Simulation summary

- Pb2TiO3 (P4mm): r2SCAN+U+rVV10 cell volume per atom 16.8 Å³ per atom
- SrAcAl<sub>3</sub>O<sub>7</sub> (Cmm2): r2SCAN shifted to the HSE06 gap direct optical absorption onset E<sub>onset</sub> at 1 μm⁻¹ 6.06 eV, calculated optical absorption onset relative to E<sub>g</sub> 0.28 eV, direct optical absorption onset E<sub>onset</sub> at 10 μm⁻¹ 7.05 eV, coefficient of direct absorption for 589 nm light 0.00 per μm, ideal solar conversion efficiency of a 0.5 micron thick PV cell without phonon-assisted absorption 0.0 %
- Rb<sub>4</sub>MnF<sub>6</sub> (R-3c): HSE calculated direct band gap 4.69 eV
- AgPbInF6 (P42nm): HSE calculated direct band gap 5.01 eV, calculated fundamental gap including spin–orbit effects 4.58 eV, calculated direct gap E<sub>g</sub>,dir with spin-orbit coupling included 4.75 eV
- monolayer MoS2 on Sn(101): r2SCAN+rVV10 unrelaxed interfacial cleavage energy 0.405 J/m², interfacial separation d<sub>int</sub> 3.134 angstrom, WF of the contact 4.128 eV, vacuum level shift on adding the 2D layer 0.455 eV
- V3CrIn2C2 (P3m1): r²SCAN EFG tensor eigenvalue V<sub>zz</sub> for Cr 1.97 ×10²¹ V/m², chromium electric field gradient (EFG) asymmetry parameter 0.00, modulus of the chromium nuclear quadrupole coupling e²Qq/h 7.13 MHz, highest Cr NQR frequency 3.56 MHz
- Mg<sub>5</sub>ZrZn<sub>6</sub> (Cmmm): r²SCAN C44 39.9 GPa, C55 60.5 GPa, C66 16.4 GPa
- Ti<sub>4</sub>CrN<sub>4</sub> (I4/m), +2.4% biaxial strain in the (001) plane: r²SCAN strain perpendicular to the (001) plane -1.305 %
- La<sub>4</sub>N<sub>2</sub>Se<sub>3</sub> (C2/c), holes in the valence band: r2SCAN + spin-orbit coupling Seebeck coefficient (1e+18 cm⁻³ doping, 600 K) 749 μV/K, Seebeck coefficient (1e+19 cm⁻³ doping, 600 K) 551 μV/K, Seebeck coefficient (1e+20 cm⁻³ doping, 600 K) 353 μV/K, Seebeck coefficient (1e+21 cm⁻³ doping, 600 K) 160 μV/K
- BaZnGa (P-1): r²SCAN DOS at the Fermi level 0.38 per eV per atom
- BeO (F-43m), at 4 GPa: Tersoff (force field) cell volume per atom 7.3 Å³ per atom; vs observed: BeO (P63mc) at ambient pressure: volume = 6.90 Å³/atom (diffraction)
- AgTaF6 (P42/mcm): r2SCAN+rVV10 E<sub>f</sub> -2.97 eV per atom
- Cs<sub>3</sub>Ag<sub>2</sub>I (P4/mmm), -3% uniaxial strain along [100]: r²SCAN calculated bandgap 0.47 eV
- ZnOsPd<sub>6</sub> (P4/mmm): optPBE-vdW cell volume per atom 15.1 Å³ per atom
- RhPd<sub>4</sub>Pt<sub>4</sub> (Cm): r2SCAN+SOC density of states within about 0.4 eV of the Fermi energy 1.512 states/eV per atom, enthalpy of mixing ΔH<sub>mix</sub> from the I4/mmm end members RhPt<sub>8</sub> and RhPd<sub>8</sub> -30.25 meV/atom
- Zr3GaN (Cmcm): r²SCAN bulk elastic modulus 153 GPa
- YScNiIr (F-43m): r²SCAN number of 5d electrons per iridium atom in filled states 8.1, centroid of the occupied Ir 5d PDOS (E<sub>F</sub> = 0) -2.94 eV
- tetragonal SiS<sub>2</sub> (I-42d), B incorporated on the Si sublattice: r2SCAN with HSE06 band edges (remark: further charges may be stable) no. of unpaired electrons for defect charge +1 0.00, no. of unpaired electrons for defect charge 0 1, no. of unpaired electrons for defect charge -1 0.00
- Mn<sub>2</sub>NiAuN (P4/mmm): r²SCAN E<sub>f</sub> -0.43 eV per atom
- Y<sub>4</sub>Ru<sub>2</sub>Pd (R-3m): r²SCAN average QTAIM charge of Y 1.46 e, average QTAIM charge of Ru -2.24 e, average QTAIM charge of Pd -1.38 e
- V<sub>4</sub>Mn<sub>5</sub>Fe (P4/mmm): r²SCAN EFG tensor eigenvalue V<sub>zz</sub> for Fe -0.16 ×10²¹ V/m², iron electric field gradient (EFG) asymmetry parameter 0.00
- Ba<sub>2</sub>GeI<sub>6</sub> (R-3m): DSH (remark: doubtful: the k-mesh, or the interpolation on it, may be too coarse) calculated bandgap 3.50 eV
- FeCo2B (Pnma): GGA-PBEsol average current spin polarisation with electron–phonon scattering alone 87 %, maximum spin polarization of the phonon-limited current over all directions 91 %, magnitude of the mean phonon-limited current spin polarization 87 %, electrical resistivity due to phonon scattering at 300 K along the least resistive direction 24.59 μΩ·cm
- Zr<sub>5</sub>Ga<sub>3</sub> (P6<sub>3</sub>/mcm): r²SCAN cell volume per atom 20.4 Å³ per atom
- ErCuIn (10-10) (P-62m), top layer In, then Cu: r²SCAN electron work function 4.38 eV
- Co<sub>5</sub>Ti (Amm2): DFT-LDA density of states within about 0.4 eV of the Fermi energy 1.391 states/eV per atom, degree of spin polarisation around E<sub>F</sub> -25.69 %, max. atomic spin moment m<sub>s</sub> 1.161 μB
- MgPb<sub>3</sub>Sn<sub>2</sub>Te<sub>6</sub> (P-1), S incorporated on the Te sublattice (next to 3 Pb and 3 Sn), 1 in 18: DD-RSH-CAM calculated largest spacing between adjacent energy levels near the Fermi level 0.910 eV, calculated gap between the highest occupied and lowest unoccupied levels 0.910 eV
- BaPr<sub>2</sub>CuO<sub>5</sub> (P4/mbm): HSE (remark: 4f levels left out) calculated bandgap 3.60 eV
- InAlP<sub>2</sub> (P-4m2), free carriers (electrons): HSE06 + spin-orbit coupling Seebeck coefficient (1e+18 cm⁻³ doping, 600 K) -557 μV/K, Seebeck coefficient (1e+19 cm⁻³ doping, 600 K) -363 μV/K, Seebeck coefficient (1e+20 cm⁻³ doping, 600 K) -197 μV/K, Seebeck coefficient (1e+21 cm⁻³ doping, 600 K) -79 μV/K
- Ag<sub>3</sub>IrF<sub>6</sub> (P2<sub>1</sub>/c): r²SCAN E_above_hull 13 meV/atom, cohesive energy 3.45 eV per atom, calculated density 7.33 g/cm3, formation energy per atom including spin-orbit coupling -1.354 eV per atom
- NdPd2Ge2 (I4/mmm): r²SCAN EFG tensor eigenvalue V<sub>zz</sub> for Pd 1.90 ×10²¹ V/m², palladium electric field gradient (EFG) asymmetry parameter 0.00, modulus of the palladium nuclear quadrupole coupling e²Qq/h 30.2 MHz, highest Pd NQR frequency 9.07 MHz, EFG tensor eigenvalue V<sub>zz</sub> for Ge 5.89 ×10²¹ V/m², germanium electric field gradient (EFG) asymmetry parameter 0.00
- rhombohedral Ti<sub>2</sub>O<sub>3</sub>(11-20) on a tetragonal NbAs(001) substrate: r2SCAN+rVV10 shortest nearest-neighbour distance across the interface 2.14 angstrom